| formula | space group | system | method | remark | compression modulus [GPa] | lab value |
|---|---|---|---|---|---|---|
| Ta2MnSi3 | P63/mmc | - | r²SCAN | - | 228 | - |
| CsCuGeS4 | P4_2/mnm | - | r²SCAN | - | 14 | - |
| Mg2RuSi2 | C2/m | - | r²SCAN | - | 101 | - |
| bismuth indate | Pnma | - | r²SCAN | - | 148 | - |
| RbTl2Bi | Fm-3m | - | r2SCAN+rVV10 | - | 27 | - |
| K2Li(NH2)3 | P4_2/m | - | r²SCAN | - | 20 | - |
| Hf2CrNi | P4/mmm | cell parameters taken from Hf2CrPt | SevenNet-0 (machine-learned potential) | doubtful: it relaxed to a cell whose proportions differ from the given one's by over 8% | 119 | - |
| BaNiGe | P2_13 | - | r²SCAN | - | 63 | - |
| Mg3Pt2Cu | Cmmm | - | r²SCAN | - | 111 | - |
| C8H8ClCuN2 | P-1 | - | r2SCAN+rVV10 | - | 14 | - |
| Mg3WN4 | I4/mmm | - | r²SCAN | - | 199 | - |
| SrCrF5 | C2/c | - | r2SCAN+U | - | 70 | - |
| theta-copper dialuminide | - | - | r2SCAN+D3 | - | 120 | bulk modulus = 113.4 GPa (4.2 K, ultrasonic pulse-echo) |
| Ba4Bi2S | I4/mmm | - | r2SCAN+rVV10 | - | 30 | - |
| AuZnGa | F-43m | - | r²SCAN | - | 98 | - |
| CsNaHgSe2 | I-4m2 | - | PET-OMat-S+D3(BJ) (machine-learned potential) | - | 22 | - |
| Dy2B4O9 | P-1 | - | r²SCAN | - | 168 | - |
| ScTaB4 | Immm | - | r²SCAN | - | 260 | - |
| SmRhSn | P-62m | - | r²SCAN | - | 112 | - |
| Sr2MnGaTe5 | Cmc21 | - | r2SCAN+rVV10 | - | 28 | - |
| Ca2NiIrO6 | C2/m | - | r2SCAN+U | - | 155 | - |
| Fe2Co2Pd4As3P | Fmm2 | - | MACE-MPA-0 (machine-learned potential) | - | 174 | - |
| WCo3Al2 | P4/mmm | - | EAM (force field) | doubtful: it relaxed to a cell whose proportions differ from the given one's by over 8% | 122 | - |
| HgC4N2H4Br2 | C2/m | - | r2SCAN+rVV10 | - | 19 | - |